compound; space group; method; remark; result; lab value
Ti4In2C; I41/amd; r2SCAN; -; "orbital-resolved DOS at E_F for Ti 3d (eV⁻¹ per Ti atom) 0.63; orbital-resolved DOS at E_F for In 5s (eV⁻¹ per In atom) 0.011; orbital-resolved DOS at E_F for In 5p (eV⁻¹ per In atom) 0.092; orbital-resolved DOS at E_F for C 2p (eV⁻¹ per C atom) 0.036"; -
Pt2FeCo; Imm2; SevenNet-0 (machine-learned potential); -; E_f -0.11 eV per atom; -
2H-CuGaO2; -; r2SCAN+U; -; bulk elastic modulus 172 GPa; CuGaO2 (delafossite, R-3m): bulk modulus 202 GPa (powder)
RuFe3Cd4; P4/mmm, tetragonal; HSE06; doubtful: the cell isn't fully relaxed; net magnetic moment μ 1.27 μB/atom; -
DyBi2O4Cl; P4/mmm, tetragonal; r2SCANh, of the electrons alone, at long wavelengths; -; "double refraction 0.143; optical refractive index 2.205"; -
hexagonal Ti(0001) on top of scheelite-type CaWO4(112), fit 3; -; r2SCAN+rVV10; -; "minimum interfacial distance 1.93 Å; interface dipole (ID) 1.01 eV"; -
La4Pt2In5; P2/m; r2SCAN; -; "second-order elastic constant C11 97.1 GPa; second-order elastic constant C12 46.0 GPa; second-order elastic constant C13 43.8 GPa; second-order elastic constant C22 65.6 GPa; second-order elastic constant C23 52.5 GPa; second-order elastic constant C33 102 GPa"; -
monoclinic HfSe3(001)/cubic BAs(110) heterointerface; -; r2SCAN+rVV10 with HSE06 band edges; -; "valence band offset E_v(HfSe3) − E_v(BAs) -0.296 eV; conduction band offset E_c(HfSe3) − E_c(BAs) -1.22 eV"; -